Computed values

| crystal | symmetry | system | functional | remark | result | experiment |
|---|---|---|---|---|---|---|
| cubic Cs2AgIrF6 | Fm-3m | - | HSE06 | - | calculated Eg (direct) 3.58 eV | - |
| BiVS4 | P2/m | - | MACE-MPA-0 (machine-learned potential) | doubtful: it includes the strain energy of another functional's geometry | E_form -0.36 eV per atom | - |
| cubic CuNiAl2 | Fm-3m | - | LDA | - | elastic stiffness constant C44 122.2 GPa; isotropic Poisson ratio (VRH) 0.316; polycrystalline P-wave velocity 6.506 km/s; speed of sound (shear waves, polycrystal) 3.378 km/s; Debye temperature from elastic constants 493.3 K | - |
| TaPbSe2 | P-6m2 | - | r2SCAN | - | volume 24.5 Å³/atom | volume = 23.96 Å³/atom (diffraction) |
| monoclinic Cs2Te2S | P21 | - | r2SCAN+rVV10 | - | E_form -0.96 eV per atom | - |
| body-centered cubic V | - | at 8 GPa | revPBE | - | density of states N(E) averaged over approximately EF ± 0.2 eV 1.639 states/eV per atom; Fermi velocity averaged over the Fermi surface 4.262 10⁵ m/s; isotropically averaged Drude plasma energy 8.741 eV; ρ × λ (directional average) 3.256 10⁻¹⁶ Ω m² | V (Im-3m) at ambient pressure: plasma energy = 5.2 eV |
| α-BiB3O6 | C2 | - | DD-RSH-CAM with spin-orbit coupling | - | calculated band gap 6.49 eV | band gap = 4.55 eV (single crystal) |
| tetragonal Cs2NiO2 | I4/mmm | - | r2SCAN+rVV10 | - | density ρ 4.65 g/cm3; signed distance to the hull of all other phases (positive above) -30 meV per atom; cohesive energy 3.78 eV per atom | - |
| L12 Ag3Mg | Pm-3m | - | PET-OMAD-S (machine-learned potential) | - | compression modulus 89 GPa | - |
| CdCl2 | R-3m | - | HSE06@PBE | - | calculated band gap 4.71 eV | band gap = 6.4 eV (single crystal, near-normal-incidence reflectance) |
| monoclinic BaCl2·2H2O | P21/c | - | r2SCAN | - | density ρ 3.11 g/cm3; signed distance to the hull of all other phases (positive above) -6 meV per atom; cohesive energy 3.87 eV per atom | density = 3.097 g/cm³ (monoclinic) |
| (10-10) wurtzite BN surface | - | 11.1 Å film | PBE | - | γ_surf 1.95 J/m2 | - |